PBEsol ΔSCF, scaled to measurement run on tetragonal Ba4Lu2ScHO7I2 [I4mm] finished: predicted lowest Ce³⁺ 4f → 5d excitation energy = 2.43 eV
PBEsol ΔSCF, scaled to measurement run on monoclinic SrCa2Al2N4 [C2] finished: predicted lowest Ce³⁺ 4f → 5d excitation energy = 1.93 eV
r2SCAN+U ΔSCF, scaled to measurement run on rhombohedral CaHf(CN2)3 [R3c] finished: predicted lowest Ce³⁺ 4f → 5d excitation energy = 3.11 eV